Calculated properties

Task: estimate the DFT-PBEsol result for CoNi in P4/nmm.
Answer: volume 10 Å³ per atom

Q: What does DFT (r2SCAN) give for Sc4HfCo5 in #123?
A: The volume is 16 Å³ per atom.

Task: estimate the DFT (r2SCAN) result for YMg2Zn2 in #139.
Answer: volume 21 Å³ per atom

Q: What does BLYP give for cubic BaZrO3 in Pm-3m?
A: The volume is 16 Å³ per atom.
When BaZrO3 (Pm-3m) is measured, the volume is 14.73 Å³/atom (diffraction).

Q: What does DFT (LDA) give for ordered InTe0.5S0.5 in #160?
A: The volume is 25 Å³ per atom.

Task: estimate the DFT (r2SCAN) result for BaNi2In2 in P4/nmm.
Answer: volume 22 Å³ per atom

Q: What does r2SCAN+rVV10 give for tetrasulphur dinitride (S4N2) in #102?
A: The volume is 19 Å³ per atom.

Q: What does r2SCAN+rVV10 give for CsLiTl2Br8 in #155?
A: The volume is 34 Å³ per atom.

Q: What does hybrid DFT (HSE06) give for VW in #227 (under biaxial strain of +0.75% in the (111) plane)?
A: The volume is 14 Å³ per atom.

Q: What does DFT (r2SCAN) give for CsLiNbF6 in #149?
A: The volume is 18 Å³ per atom.

Q: What does DFT (r2SCAN) give for 3R-copper aluminum dioxide (under uniaxial strain of +0.8% in the [11-20] direction)?
A: The volume is 10 Å³ per atom.
Experimentally, unstrained CuAlO2 (R-3m) has a volume of 10.04 Å³/atom (diffraction).

Q: What does r2SCAN+rVV10 give for HfNb2Mo in #71?
A: The volume is 18 Å³ per atom.

Task: estimate the DFT (r2SCAN) result for HoMn6Ge6 in P6/mmm.
Answer: volume 14 Å³ per atom

Q: What does DFT (r2SCAN) give for Mg4NiAu3 in #123?
A: The volume is 17 Å³ per atom.

Task: estimate the DFT (r2SCAN) result for HfIr6Ga5 in #71.
Answer: volume 14 Å³ per atom

Task: estimate the r2SCAN+rVV10 result for GaSn2O3(BO3) in #7.
Answer: volume 12 Å³ per atom

Q: What does DFT (r2SCAN) give for VGeAs in #129?
A: The volume is 15 Å³ per atom.

Task: estimate the r2SCAN+rVV10 result for Ba5RhI5 in #12.
Answer: volume 45 Å³ per atom

Task: estimate the r2SCAN+SOC result for HfZrTa2N2 in #74.
Answer: volume 14 Å³ per atom

Task: estimate the DFT-PBEsol result for InAu2Bi in #1.
Answer: volume 22 Å³ per atom

Task: estimate the PET-OMat-S+D3(BJ) (machine-learned potential) result for CuNCO in #11 (under biaxial strain of -0.75% in the (001) plane).
Answer: volume 13 Å³ per atom

Task: estimate the DFT (r2SCAN) result for Ti2W7N10 in #139.
Answer: volume 11 Å³ per atom

Task: estimate the DFT (r2SCAN) result for AgBS2 in #161.
Answer: volume 21 Å³ per atom

Q: What does DFT (r2SCAN) give for BiCuO(AsO4) in #2?
A: The volume is 14 Å³ per atom.

Q: What does r2SCAN+D4+SOC give for Cd5Cu in #47?
A: The volume is 19 Å³ per atom.

Task: estimate the r2SCAN+rVV10 result for C18H6S3 in #4.
Answer: volume 11 Å³ per atom

Task: estimate the PET-MAD-S 1.6+D3(BJ) (machine-learned potential) result for ordered In0.4Ga0.6Sb in #119.
Answer: volume 31 Å³ per atom

Task: estimate the DFT (r2SCAN) result for Ir9O in P21/m.
Answer: volume 14 Å³ per atom

Q: What does DFT (r2SCAN) give for ScHfTi in #187?
A: The volume is 21 Å³ per atom.

Task: estimate the MS1 result for K2Ca2BiAs in #99.
Answer: volume 38 Å³ per atom

Task: estimate the r2SCAN+U result for K2MnAs2O6 in #4.
Answer: volume 18 Å³ per atom

Q: What does DFT (r2SCAN) give for La3Ag2N in #65?
A: The volume is 24 Å³ per atom.